First-principles data

According to r2SCAN meta-GGA, Ca<sub>2</sub>NpF<sub>8</sub> [I4/mmm] has a mass per unit volume of 4.74 g/cm3, an energy above the lowest-energy combination of other phases of 29 meV atom⁻¹ and a crystal binding energy relative to isolated atoms of 5.52 eV per atom.

At the r2SCAN+U level, Sr<sub>3</sub>V<sub>2</sub>W<sub>2</sub>O<sub>12</sub> [P4/mmm] shows a net spin moment of 0.04 Bohr magnetons per atom.

According to r2SCAN meta-GGA, AgVO<sub>3</sub> [R-3] has a mass per unit volume of 5.79 g/cm3, an energy above the lowest-energy combination of other phases of 24 meV atom⁻¹ and a crystal binding energy relative to isolated atoms of 5.04 eV per atom. In experiments on AgVO3 (orthorhombic), the density is 5200 kg/m³, or 5.2 g/cm³.

According to DFT (PBEsol), HfTaC<sub>2</sub> [P4/mmm] ((1,1) superlattice) has a mass per unit volume of 13.84 g/cm3, an average nearest-neighbor distance of 2.254 angstrom, a length of lattice vector a of 3.195 angstrom, a c of 4.509 angstrom, an average distance from Ta to its 6 nearest neighbors of 2.258 angstrom and an average distance from Hf to its 6 nearest neighbors of 2.258 angstrom. As measured, Ta0.5Hf0.5C (alloy, rock salt, Fm-3m) has a density of 13.6 g/cm³ (X-ray diffraction).

At the r2SCAN+U level, Li<sub>2</sub>CrF<sub>6</sub> [P2<sub>1</sub>/c] (remark: the magnetic order is undecided) shows a net spin moment of 0.22 Bohr magnetons per atom.

According to HSE06 with spin-orbit coupling, Na5BiS4 [Immm] has a calculated bandgap energy of 1.87 eV.

According to r2SCAN+rVV10, Na<sub>2</sub>Hg(OH)<sub>2</sub> [I4/mmm] has a mass per unit volume of 4.49 g/cm3, an energy above the lowest-energy combination of other phases of 73 meV atom⁻¹ and a crystal binding energy relative to isolated atoms of 3.10 eV per atom.

According to HSE06 hybrid DFT, 2H-ScCuO2 [P63/mmc] has a calculated bandgap energy of 3.69 eV. When ScCuO2 (phase not stated) is measured, the optical gap is 3.3 eV.

According to HSE06+D3, WSeBr [F-43m] has a calculated bandgap energy of 1.88 eV.

At the r2SCAN meta-GGA level, GePN<sub>3</sub> [Cc] shows a mass per unit volume of 4.03 g/cm3 and a crystal binding energy relative to isolated atoms of 4.60 eV per atom.

According to r2SCANh, MgTi(BO<sub>3</sub>)<sub>2</sub> [R-3] has a calculated bandgap energy of 4.35 eV.

At the r2SCAN meta-GGA level, GdBO<sub>3</sub> [P2<sub>1</sub>/c] shows a mass per unit volume of 6.04 g/cm3, an energy above the lowest-energy combination of other phases of 28 meV atom⁻¹ and a crystal binding energy relative to isolated atoms of 7.03 eV per atom.

According to r2SCAN meta-GGA, Ba<sub>2</sub>MnTaO<sub>6</sub> [I4/mmm] has a volume of 13.4 Å^3/atom.

According to r2SCAN meta-GGA, K<sub>2</sub>FeH<sub>5</sub> [C2/m] has an E<sub>form</sub> of -0.12 eV per atom.

At the an optimally tuned hybrid (PBE-based, with a spin-orbit correction) level, KAgSe [P4/nmm] shows a calculated band gap indirectness (E<sub>dir</sub> − E<sub>g</sub>) from the optimally tuned hybrid of 0.00 eV.

At the r2SCAN meta-GGA level, Sr<sub>2</sub>Ta<sub>2</sub>O<sub>7</sub> [Cmc2<sub>1</sub>] shows a mass per unit volume of 7.00 g/cm3, an energy above the lowest-energy combination of other phases of -11 meV atom⁻¹ and a crystal binding energy relative to isolated atoms of 6.91 eV per atom.

According to DFT (PBE), monoclinic YbNbO<sub>4</sub> has an E<sub>form</sub> of -2.87 eV per atom.

According to r2SCAN+rVV10, Lu2Te [R-3m] has a mass per unit volume of 9.15 g/cm3, an energy above the lowest-energy combination of other phases of 177 meV atom⁻¹, a crystal binding energy relative to isolated atoms of 4.63 eV per atom and an electronic density of states at the Fermi level N(E<sub>F</sub>) of 0.74 per eV per atom.

At the r2SCAN meta-GGA level, CsAu3Zn4 [P4/mmm] shows a volume of 23.9 Å^3/atom.

According to r2SCAN+rVV10, NbReS2Br2 [Imm2] has a net spin moment of 0.00 Bohr magnetons per atom.

According to DFT (PBE), TaVMn [Imma] has a net spin moment of 0.00 Bohr magnetons per atom.

At the DFT (PBE) level, CdHgIn<sub>2</sub>Al<sub>2</sub>O<sub>8</sub> [Pm] (biaxially strained by -2.4% in the (001) plane) shows a strain energy per atom of 10.62 meV atom⁻¹ and an average in-plane normal stress (+ tensile, − compressive) of -5.638 GPa.

At the PET-OMAD-S (machine-learned potential) level, white tin (Sn) (biaxially strained by +0.8% in the (001) plane) shows a lowest zone-center optical phonon frequency (negative if imaginary) of 39.37 cm-1.

According to PET-MAD-S 1.6 (machine-learned potential), RhIrAgCu [P3m1] has a lowest zone-center optical phonon frequency (negative if imaginary) of 60.21 cm-1.

At the an optimally tuned hybrid with spin-orbit coupling level, YAgTe<sub>2</sub> [R-3m] shows a calculated bandgap energy of 1.42 eV.

According to SevenNet-l3i5 (machine-learned potential), HfCoNi<sub>2</sub>Si<sub>4</sub> [Pm] has a lowest zone-center optical phonon frequency (negative if imaginary) of 108.4 cm-1.

According to PBEsol+U, the (010) surface of brookite (TiO<sub>2</sub>) (t<sub>film</sub> = 4.6 Å) has a calculated bandgap energy of 3.63 eV. As measured, bulk TiO2 (brookite, Pbca) has a band gap of 3.0 eV.

According to r2SCAN+D3(BJ), a sheet of BiSbSe2Te [R3m] (3 layers) has an energy of cleavage of 0.33 J/m^2.

According to r2SCAN meta-GGA, ordered Zr<sub>0.5</sub>Ti<sub>0.5</sub>O<sub>2</sub> [Pnc2] has an E<sub>form</sub> of -3.50 eV per atom. As measured, ZrTiO4 (alloy, Pbcn) has a formation enthalpy of -2024 kJ/mol (298.15 K, oxide-melt solution calorimetry).

According to r2SCAN meta-GGA, TaNbCN [Pmm2] has a length of lattice vector a of 2.863 angstrom, a b-axis length of 3.007 angstrom, a c of 5.177 angstrom, a mass per unit volume of 11.17 g/cm3 and an average nearest-neighbor distance of 2.241 angstrom.

At the r2SCAN meta-GGA level, Cs<sub>2</sub>Au<sub>2</sub>Cl<sub>5</sub> [I-42m] shows a ratio of the largest to the intermediate plasma frequency (r2SCAN) of 13.8.

At the DFT (PBEsol) level, In2ScN3 [P-3m1] shows a lowest zone-center optical phonon frequency (negative if imaginary) of 107.1 cm-1.